Simulation summary

formula & symmetry & system & method & remark & result & observed \\
\hline
CrB-type NbB & - & +3% (010) biaxial strain & PBEsol+DMFT & - & γ_el 1.252 mJ/(mol K²) & unstrained NbB (Cmcm): Sommerfeld coefficient = 1.39 mJ/(mol K²) (roughly) \\
K2ReH9 & No. 189 & - & r2SCAN & - & S_vib(50 K) 29 J/(mol K); S_vib(100 K) 70 J/(mol K); S_vib(200 K) 130 J/(mol K); S_vib(298 K) 176 J/(mol K); S_vib(600 K) 293 J/(mol K); S_vib(1000 K) 408 J/(mol K) & - \\
K2PdTe2 & No. 71 & - & r²SCAN, harmonic & - & r2SCAN ratio of the top to the bottom of the first phonon gap (1 if gapless) 1.19; E_ZPE (r2SCAN) 19.3 meV/atom; r2SCAN vibrational entropy at 298 K 225.5 J/(mol K) & - \\
Sr2Au6AlSi & R-3m & - & r2SCAN & - & convex hull distance ΔE_hull 72 meV/atom; cohesive energy (E_coh) 3.81 eV/atom; DOS at the Fermi level 0.32 per eV per atom; unenhanced Sommerfeld coefficient γ 7.4 mJ/(mol K²); calculated density 10.32 g/cm^3; ΔE_f with SOC -0.582 eV/atom & - \\
amorphous Fe69B17Co14 & - & - & r2SCAN & a learned potential made the glass & vibrational entropy at 300 K 3.09 k_B per atom; ZPVE 46.5 meV/atom & - \\
Ag3CuF7 & Cm & - & r2SCAN & - & S_vib(50 K) 48 J/(mol K); S_vib(100 K) 125 J/(mol K); S_vib(200 K) 255 J/(mol K); S_vib(298 K) 349 J/(mol K); S_vib(600 K) 529 J/(mol K); S_vib(1000 K) 667 J/(mol K) & - \\
full-Heusler Ru2CrGe & - & - & r2SCAN & - & heat capacity C_v at 50 K 13.6 J/(mol K); heat capacity C_v at 100 K 50.4 J/(mol K); heat capacity C_v at 200 K 82.4 J/(mol K); heat capacity C_v at 298 K 91.2 J/(mol K); heat capacity C_v at 600 K 97.6 J/(mol K); heat capacity C_v at 1000 K 98.8 J/(mol K) & - \\
YSc & No. 51 & - & r2SCAN & - & convex hull distance ΔE_hull 30 meV/atom; cohesive energy (E_coh) 4.04 eV/atom; DOS at the Fermi level 0.84 per eV per atom; unenhanced Sommerfeld coefficient γ 3.98 mJ/(mol K²); calculated density 3.80 g/cm^3 & - \\
MgGe2 & No. 166 & - & r2SCAN & - & S_298.15 104.46 J/(mol K) & - \\
ScPtCu2 & No. 139 & - & r²SCAN, harmonic, at constant volume & - & r2SCAN harmonic phonon heat capacity at 298 K 94.4 J/(mol K) & - \\
YRhP & I41md & - & PBEsol+DMFT & - & γ_el 3.276 mJ/(mol K²) & - \\
CsK2AuO2 & No. 62 & - & r2SCAN & - & heat capacity C_v at 50 K 61.2 J/(mol K); heat capacity C_v at 100 K 100.2 J/(mol K); heat capacity C_v at 200 K 127.2 J/(mol K); heat capacity C_v at 298 K 137.4 J/(mol K); heat capacity C_v at 600 K 145.8 J/(mol K); heat capacity C_v at 1000 K 148.2 J/(mol K) & - \\
Zr3Zn2Ga & No. 65 & - & r2SCAN & - & convex hull distance ΔE_hull 58 meV/atom; cohesive energy (E_coh) 4.21 eV/atom; DOS at the Fermi level 0.61 per eV per atom; unenhanced Sommerfeld coefficient γ 8.70 mJ/(mol K²); calculated density 7.12 g/cm^3 & - \\
RuGe4 & P3121 & - & PBEsol+DMFT & - & γ_el 3.555 mJ/(mol K²) & - \\
Zr2CuGa2 & No. 127 & - & r2SCAN & - & convex hull distance ΔE_hull 70 meV/atom; cohesive energy (E_coh) 4.72 eV/atom; DOS at the Fermi level 0.39 per eV per atom; unenhanced Sommerfeld coefficient γ 4.65 mJ/(mol K²); calculated density 7.28 g/cm^3 & - \\
SrCu2Ga & No. 194 & - & r2SCAN & - & convex hull distance ΔE_hull 0.0 meV/atom; cohesive energy (E_coh) 3.39 eV/atom; DOS at the Fermi level 0.39 per eV per atom; unenhanced Sommerfeld coefficient γ 3.68 mJ/(mol K²); calculated density 5.70 g/cm^3 & - \\
Cr4SiSe8 & No. 216 & - & r²SCAN+U, quasi-harmonic to first order, at constant pressure, with the electrons' part, if any & - & C_p(300 K) from r2SCAN+U 304 J/(mol K) & - \\
Ti3Pt7 & C2/m & - & r2SCAN & - & convex hull distance ΔE_hull 16 meV/atom; cohesive energy (E_coh) 6.33 eV/atom; DOS at the Fermi level 0.42 per eV per atom; unenhanced Sommerfeld coefficient γ 9.8 mJ/(mol K²); calculated density 16.53 g/cm^3; ΔE_f with SOC -0.926 eV/atom & - \\
AgSe & No. 63 & - & r²SCAN+rVV10 & - & convex hull distance ΔE_hull 65 meV/atom; cohesive energy (E_coh) 2.98 eV/atom; DOS at the Fermi level 0.34 per eV per atom; unenhanced Sommerfeld coefficient γ 1.58 mJ/(mol K²); calculated density 6.35 g/cm^3 & - \\
LaAlTeO6 & No. 182 & - & a learned potential, quasi-harmonic to first order, at constant pressure, without any electrons' part, on a structure that the potential relaxed and DFT didn't & - & heat capacity at constant pressure at 300 K by a learned potential 159.3 J/(mol K) & - \\
Ta2V3W & R-3m & - & r2SCAN & - & convex hull distance ΔE_hull 0.0 meV/atom; cohesive energy (E_coh) 6.49 eV/atom; DOS at the Fermi level 0.30 per eV per atom; unenhanced Sommerfeld coefficient γ 4.26 mJ/(mol K²); calculated density 12.48 g/cm^3; ΔE_f with SOC -0.171 eV/atom & - \\
Sc6AsP2Te3 & No. 12 & - & r2SCAN & - & convex hull distance ΔE_hull 37 meV/atom; cohesive energy (E_coh) 4.94 eV/atom; DOS at the Fermi level 0.46 per eV per atom; unenhanced Sommerfeld coefficient γ 13.1 mJ/(mol K²); calculated density 4.91 g/cm^3; ΔE_f with SOC -1.551 eV/atom & - \\
amorphous Ta37La36Hf27 oxide & - & - & r²SCAN+rVV10 & a learned potential made the glass & vibrational entropy at 300 K 2.67 k_B per atom; ZPVE 64.1 meV/atom & - \\
Ni2P & No. 62 & - & r2SCAN & - & convex hull distance ΔE_hull 55 meV/atom; cohesive energy (E_coh) 4.70 eV/atom; DOS at the Fermi level 0.66 per eV per atom; unenhanced Sommerfeld coefficient γ 4.71 mJ/(mol K²); calculated density 7.48 g/cm^3 & Ni2P (P-62m): density = 7.33 g/cm³ (300 K) \\